Simulation summary

With HSE06+SOC, we obtain for an In₀.₂₅Al₀.₇₅As₀.₄₃₇₅P₀.₅₆₂₅/Al₀.₈₇₅Ga₀.₁₂₅As heterostructure, coherently strained to (001)-oriented GaAs a conduction band offset (Al₀.₈₇₅Ga₀.₁₂₅As relative to In₀.₂₅Al₀.₇₅As₀.₄₃₇₅P₀.₅₆₂₅) of 0.105 eV, a valence band offset (In₀.₂₅Al₀.₇₅As₀.₄₃₇₅P₀.₅₆₂₅ relative to Al₀.₈₇₅Ga₀.₁₂₅As) of -0.157 eV, a calculated band gap of In₀.₂₅Al₀.₇₅As₀.₄₃₇₅P₀.₅₆₂₅ of 2.017 eV and a calculated band gap of Al₀.₈₇₅Ga₀.₁₂₅As of 1.965 eV.

Calculations on YbCuPb in P63/mmc with r²SCAN yield a principal EFG component V_zz at the Cu site of 3.68 ×10²¹ V/m², an EFG asymmetry parameter η at the Cu site of 0.00, an abs(C_Q) for Cu of 19.6 MHz, a highest ν_NQR(Cu) of 9.78 MHz, a principal EFG component V_zz at the Pb site of 36.8 ×10²¹ V/m² and an EFG asymmetry parameter η at the Pb site of 0.00.

Calculations on cubic Tl₃VSe₄ in I4̄3m with HSE06 yield a calculated band gap of 2.30 eV.

Calculations on monoclinic ordered Rb₀.₅Li₁.₅S in C2/m with r2SCAN+SOC yield a valence-band spin-splitting energy of 0.00 meV, a valence-band spin-splitting constant of 0.00 eV Å, a conduction band spin-splitting energy of 0.00 meV and a conduction-band spin-splitting coefficient α of 0.00 eV Å.

With r²SCAN, we obtain for tetragonal BaSrCa₂Rh in P4/mmm an abs(C_Q) for Ca of 4.07 MHz and a highest ν_NQR(Ca) of 0.872 MHz.

With PBEsol+SOC, we obtain for tetragonal YCuCoP₂ in I4̄m2 a calculated band gap of 0.00 eV.

Calculations on orthorhombic Nb₆Mo₅W in Imm2 with PET-MAD-S 1.6 (machine-learned potential) yield a bulk modulus K of 148 GPa.

With HSE06, we obtain for monoclinic Pd₂PtCd₂S₈ in C2/m a calculated band gap of 1.03 eV.

With r²SCAN, we obtain for orthorhombic Zr₂Zn in Cmcm a Zr 4d partial density of states at the Fermi level per eV per Zr atom of 0.87 and a Zn 3d partial density of states at the Fermi level per eV per Zn atom of 0.015.

Calculations on hexagonal LiYbPb in P6̄m2 with r²SCAN yield a V/N of 24.7 Å³/atom. Experimentally, it has a volume of 25.42 Å³/atom (293 K, diffraction).

Calculations on trigonal ordered AlP₀.₅As₀.₅ in P3m1 (external pressure of 0.5 GPa) with HSE06 yield a calculated band gap of 2.43 eV.

With optB86b-vdW, we obtain for monoclinic Ir₂Co₂NiAl₅ in P2/m (remark: doubtful: it includes the strain energy of another functional's geometry) an E_f of -0.75 eV atom⁻¹.